Simulation summary

PBEsol+DMFT at 600 K with a fixed double counting, paramagnetic gives tetragonal Zr₂Co₃CuSn₂ (P4̄m2, No. 115) (double counting: fixed, kelvin: 600) a DMFT-calculated electronic gap of the paramagnet of 0.0 eV, a DMFT mass enhancement of 2.4, a DMFT electronic specific heat coefficient per formula unit of 39.0 mJ/(mol K²), a maximum persistent local magnetic moment along one axis in the paramagnetic state (DMFT) of 0.9 μB and a highest DMFT-calculated instantaneous local moment along the quantization axis of 1.53 μB.

PBEsol+DMFT at 600 K, paramagnetic gives orthorhombic MnV₂O₅ (Cmcm, No. 63) (double counting: following, kelvin: 600) a DMFT-calculated electronic gap of the paramagnet of 1.4 eV, a maximum persistent local magnetic moment along one axis in the paramagnetic state (DMFT) of 4.8 μB and a highest DMFT-calculated instantaneous local moment along the quantization axis of 4.81 μB.

PBEsol+DMFT at 600 K with a fixed double counting, paramagnetic predicts that cubic HfFe₅ (F4̄3m, No. 216) (double counting: fixed, kelvin: 600) has a DMFT-calculated electronic gap of the paramagnet of 0.0 eV, a maximum persistent local magnetic moment along one axis in the paramagnetic state (DMFT) of 2.5 μB and a highest DMFT-calculated instantaneous local moment along the quantization axis of 2.76 μB.

PBEsol+DMFT at 600 K, paramagnetic gives Mn2RuBr7 (C2/m) (double counting: following, kelvin: 600) a DMFT-calculated electronic gap of the paramagnet of 0.6 eV, a maximum persistent local magnetic moment along one axis in the paramagnetic state (DMFT) of 4.8 μB and a highest DMFT-calculated instantaneous local moment along the quantization axis of 4.86 μB.

PBEsol+DMFT at 300 K with a fixed double counting, paramagnetic gives tetragonal Fe₃Cr₈S₁₆ (P4̄m2, No. 115) (double counting: fixed, kelvin: 300) a DMFT-calculated electronic gap of the paramagnet of 0.0 eV, a maximum persistent local magnetic moment along one axis in the paramagnetic state (DMFT) of 3.1 μB and a highest DMFT-calculated instantaneous local moment along the quantization axis of 3.26 μB.

PBEsol+DMFT at 600 K with a fixed double counting, paramagnetic predicts that NbCo2Au (Fm-3m) (double counting: fixed, kelvin: 600) has a DMFT-calculated electronic gap of the paramagnet of 0.0 eV, a DMFT mass enhancement of 1.6, a DMFT electronic specific heat coefficient per formula unit of 6.9 mJ/(mol K²), a maximum persistent local magnetic moment along one axis in the paramagnetic state (DMFT) of 0.3 μB and a highest DMFT-calculated instantaneous local moment along the quantization axis of 1.74 μB.

PBEsol+DMFT at 600 K with a fixed double counting, paramagnetic gives quadruple perovskite Cu₃Mn₄ThO₁₂ (double counting: fixed, kelvin: 600) a DMFT-calculated electronic gap of the paramagnet of 0.0 eV, a maximum persistent local magnetic moment along one axis in the paramagnetic state (DMFT) of 3.2 μB and a highest DMFT-calculated instantaneous local moment along the quantization axis of 3.46 μB.

PBEsol+DMFT at 600 K, paramagnetic predicts that α-Sr₂VO₄ (double counting: following, kelvin: 600) has a DMFT-calculated electronic gap of the paramagnet of 0.0 eV, a DMFT mass enhancement of 2.3, a DMFT electronic specific heat coefficient per formula unit of 32.4 mJ/(mol K²), a maximum persistent local magnetic moment along one axis in the paramagnetic state (DMFT) of 0.8 μB and a highest DMFT-calculated instantaneous local moment along the quantization axis of 1.56 μB. Measurements on Sr2VO4 (I4/mmm) find a band gap of 0.2 eV (film, optical conductivity).

PBEsol+DMFT at 600 K with a fixed double counting, paramagnetic predicts that CoWN2 (P63/mmc) (double counting: fixed, kelvin: 600) has a DMFT-calculated electronic gap of the paramagnet of 0.0 eV, a maximum persistent local magnetic moment along one axis in the paramagnetic state (DMFT) of 1.9 μB and a highest DMFT-calculated instantaneous local moment along the quantization axis of 2.16 μB.

PBEsol+DMFT at 600 K with a fixed double counting, paramagnetic gives cubic LaMgCo₄ (F4̄3m, No. 216) (double counting: fixed, kelvin: 600) a DMFT-calculated electronic gap of the paramagnet of 0.0 eV, a DMFT mass enhancement of 2.2, a DMFT electronic specific heat coefficient per formula unit of 99.9 mJ/(mol K²), a maximum persistent local magnetic moment along one axis in the paramagnetic state (DMFT) of 0.7 μB and a highest DMFT-calculated instantaneous local moment along the quantization axis of 1.56 μB.

PBEsol+DMFT at 600 K, paramagnetic predicts that tetragonal MnF₃ (I4/mcm, No. 140) (double counting: following, kelvin: 600) has a DMFT-calculated electronic gap of the paramagnet of 1.0 eV, a maximum persistent local magnetic moment along one axis in the paramagnetic state (DMFT) of 3.9 μB and a highest DMFT-calculated instantaneous local moment along the quantization axis of 3.95 μB.

PBEsol+DMFT at 600 K with no U on the anions, paramagnetic predicts that rhombohedral LaNiO₃ (double counting: following, kelvin: 600) has a DMFT-calculated electronic gap of the paramagnet of 0.2 eV, a maximum persistent local magnetic moment along one axis in the paramagnetic state (DMFT) of 1.3 μB and a highest DMFT-calculated instantaneous local moment along the quantization axis of 1.60 μB. As measured, LaNiO3 (R-3c) has a band gap of 0 eV (a metal, no gap).

PBEsol+DMFT at 600 K with a fixed double counting, paramagnetic predicts that orthorhombic VCo₅Ni₂ (Pmmm, No. 47) (double counting: fixed, kelvin: 600) has a DMFT-calculated electronic gap of the paramagnet of 0.0 eV, a DMFT mass enhancement of 2.0, a DMFT electronic specific heat coefficient per formula unit of 97.9 mJ/(mol K²), a maximum persistent local magnetic moment along one axis in the paramagnetic state (DMFT) of 0.8 μB and a highest DMFT-calculated instantaneous local moment along the quantization axis of 1.89 μB.

PBEsol+DMFT at 600 K with a fixed double counting, paramagnetic gives cubic Ti₆CuGe (Pm3̄, No. 200) (double counting: fixed, kelvin: 600) a DMFT-calculated electronic gap of the paramagnet of 0.0 eV, a DMFT mass enhancement of 1.2, a DMFT electronic specific heat coefficient per formula unit of 12.2 mJ/(mol K²), a maximum persistent local magnetic moment along one axis in the paramagnetic state (DMFT) of 0.2 μB and a highest DMFT-calculated instantaneous local moment along the quantization axis of 1.67 μB.

PBEsol+DMFT at 600 K, paramagnetic predicts that Na4Lu3FeO8 (C2/m) (double counting: following, kelvin: 600) has a DMFT-calculated electronic gap of the paramagnet of 4.5 eV, a maximum persistent local magnetic moment along one axis in the paramagnetic state (DMFT) of 4.7 μB and a highest DMFT-calculated instantaneous local moment along the quantization axis of 4.77 μB.

PBEsol+DMFT at 600 K with a fixed double counting, paramagnetic predicts that tetragonal Fe₈N (I4/mmm, No. 139) (double counting: fixed, kelvin: 600) has a DMFT-calculated electronic gap of the paramagnet of 0.0 eV, a maximum persistent local magnetic moment along one axis in the paramagnetic state (DMFT) of 2.4 μB and a highest DMFT-calculated instantaneous local moment along the quantization axis of 2.72 μB.

PBEsol+DMFT at 600 K with a fixed double counting, paramagnetic gives tetragonal CaYFe₂Ni₂Ge₂Si₂ (P4̄m2, No. 115) (double counting: fixed, kelvin: 600) a DMFT-calculated electronic gap of the paramagnet of 0.0 eV, a DMFT mass enhancement of 1.7, a DMFT electronic specific heat coefficient per formula unit of 34.4 mJ/(mol K²), a maximum persistent local magnetic moment along one axis in the paramagnetic state (DMFT) of 0.8 μB and a highest DMFT-calculated instantaneous local moment along the quantization axis of 1.89 μB.

PBEsol+DMFT at 600 K with a fixed double counting, paramagnetic predicts that BaCo2S2 (I4/mmm) (double counting: fixed, kelvin: 600) has a DMFT-calculated electronic gap of the paramagnet of 0.0 eV, a DMFT mass enhancement of 4.1, a DMFT electronic specific heat coefficient per formula unit of 93.0 mJ/(mol K²), a maximum persistent local magnetic moment along one axis in the paramagnetic state (DMFT) of 1.4 μB and a highest DMFT-calculated instantaneous local moment along the quantization axis of 1.79 μB.

PBEsol+DMFT at 600 K, paramagnetic gives cubic V₂SiO₄ (Fd3̄m, No. 227) (double counting: following, kelvin: 600) a DMFT-calculated electronic gap of the paramagnet of 2.3 eV, a maximum persistent local magnetic moment along one axis in the paramagnetic state (DMFT) of 2.9 μB and a highest DMFT-calculated instantaneous local moment along the quantization axis of 2.95 μB.

PBEsol+DMFT at 600 K with a fixed double counting, paramagnetic gives hexagonal HfFeP (P6̄2m, No. 189) (double counting: fixed, kelvin: 600) a DMFT-calculated electronic gap of the paramagnet of 0.0 eV, a DMFT mass enhancement of 2.8, a DMFT electronic specific heat coefficient per formula unit of 36.7 mJ/(mol K²), a maximum persistent local magnetic moment along one axis in the paramagnetic state (DMFT) of 1.1 μB and a highest DMFT-calculated instantaneous local moment along the quantization axis of 1.93 μB.

PBEsol+DMFT at 600 K, paramagnetic predicts that YCu6O8 (Fm-3m) (double counting: following, kelvin: 600) has a DMFT-calculated electronic gap of the paramagnet of 0.0 eV, a maximum persistent local magnetic moment along one axis in the paramagnetic state (DMFT) of 0.5 μB and a highest DMFT-calculated instantaneous local moment along the quantization axis of 0.89 μB.

PBEsol+DMFT at 600 K, paramagnetic gives LaNiO2 (P4/mmm) (double counting: following, kelvin: 600) a DMFT-calculated electronic gap of the paramagnet of 0.0 eV, a maximum persistent local magnetic moment along one axis in the paramagnetic state (DMFT) of 0.8 μB and a highest DMFT-calculated instantaneous local moment along the quantization axis of 1.08 μB.

PBEsol+DMFT at 600 K with a fixed double counting, paramagnetic gives hexagonal Co₂ZrGe (P6₃/mmc, No. 194) (double counting: fixed, kelvin: 600) a DMFT-calculated electronic gap of the paramagnet of 0.0 eV, a DMFT mass enhancement of 1.4, a DMFT electronic specific heat coefficient per formula unit of 12.0 mJ/(mol K²), a maximum persistent local magnetic moment along one axis in the paramagnetic state (DMFT) of 0.3 μB and a highest DMFT-calculated instantaneous local moment along the quantization axis of 1.44 μB.

PBEsol+DMFT at 600 K, paramagnetic gives spinel MnFe₂O₄ (Fd3̄m, No. 227) (double counting: following, kelvin: 600) a DMFT-calculated electronic gap of the paramagnet of 4.3 eV, a maximum persistent local magnetic moment along one axis in the paramagnetic state (DMFT) of 4.8 μB and a highest DMFT-calculated instantaneous local moment along the quantization axis of 4.79 μB. Experiment gives MnFe2O4 (Fd-3m) an optical gap of 1.5 eV (nanostructure, 6 nm, diffuse reflectance).

PBEsol+DMFT at 600 K with a fixed double counting, paramagnetic gives hexagonal NiTa₃S₆ (P6₃/mcm, No. 193) (double counting: fixed, kelvin: 600) a DMFT-calculated electronic gap of the paramagnet of 0.0 eV, a DMFT mass enhancement of 1.7, a DMFT electronic specific heat coefficient per formula unit of 35.9 mJ/(mol K²), a maximum persistent local magnetic moment along one axis in the paramagnetic state (DMFT) of 0.6 μB and a highest DMFT-calculated instantaneous local moment along the quantization axis of 1.10 μB. Measurements on NiTa3S6 (P6322) find a band gap of 0 eV (metallic, no gap).

PBEsol+DMFT at 600 K, paramagnetic gives triclinic Pb₂MnNbO₆ (P1, No. 1) (double counting: following, kelvin: 600) a DMFT-calculated electronic gap of the paramagnet of 1.9 eV, a maximum persistent local magnetic moment along one axis in the paramagnetic state (DMFT) of 3.9 μB and a highest DMFT-calculated instantaneous local moment along the quantization axis of 3.95 μB.

PBEsol+DMFT at 600 K with a fixed double counting, paramagnetic predicts that TiFeAs (Pnma) (double counting: fixed, kelvin: 600) has a DMFT-calculated electronic gap of the paramagnet of 0.0 eV, a DMFT mass enhancement of 2.7, a DMFT electronic specific heat coefficient per formula unit of 36.5 mJ/(mol K²), a maximum persistent local magnetic moment along one axis in the paramagnetic state (DMFT) of 1.3 μB and a highest DMFT-calculated instantaneous local moment along the quantization axis of 2.05 μB.

PBEsol+DMFT at 600 K, paramagnetic predicts that rhombohedral CuFeF₆ (R3̄, No. 148) (double counting: following, kelvin: 600) has a DMFT-calculated electronic gap of the paramagnet of 4.5 eV, a maximum persistent local magnetic moment along one axis in the paramagnetic state (DMFT) of 4.8 μB and a highest DMFT-calculated instantaneous local moment along the quantization axis of 4.79 μB.

PBEsol+DMFT at 600 K with a fixed double counting, paramagnetic gives tetragonal Pt₂CoGa (I4/mmm, No. 139) (double counting: fixed, kelvin: 600) a DMFT-calculated electronic gap of the paramagnet of 0.0 eV, a maximum persistent local magnetic moment along one axis in the paramagnetic state (DMFT) of 1.7 μB and a highest DMFT-calculated instantaneous local moment along the quantization axis of 1.91 μB.

PBEsol+DMFT at 600 K, paramagnetic predicts that ZrCuSiAs-type LaMnAsO (double counting: following, kelvin: 600) has a DMFT-calculated electronic gap of the paramagnet of 0.9 eV, a maximum persistent local magnetic moment along one axis in the paramagnetic state (DMFT) of 4.5 μB and a highest DMFT-calculated instantaneous local moment along the quantization axis of 4.56 μB. As measured, LaMnAsO (tetragonal, P4/nmm) has a band gap of 1.07 eV (ceramic, DC resistivity).

PBEsol+DMFT at 600 K, paramagnetic predicts that monoclinic SrCa₃MnO₅ (P2₁/m, No. 11) (double counting: following, kelvin: 600) has a DMFT-calculated electronic gap of the paramagnet of 4.5 eV, a maximum persistent local magnetic moment along one axis in the paramagnetic state (DMFT) of 4.9 μB and a highest DMFT-calculated instantaneous local moment along the quantization axis of 4.88 μB.

PBEsol+DMFT at 600 K with a fixed double counting, paramagnetic gives cubic Ti₃SbN (Pm3̄m, No. 221) (double counting: fixed, kelvin: 600) a DMFT-calculated electronic gap of the paramagnet of 0.0 eV, a DMFT mass enhancement of 1.5, a DMFT electronic specific heat coefficient per formula unit of 57.3 mJ/(mol K²), a maximum persistent local magnetic moment along one axis in the paramagnetic state (DMFT) of 0.5 μB and a highest DMFT-calculated instantaneous local moment along the quantization axis of 1.66 μB.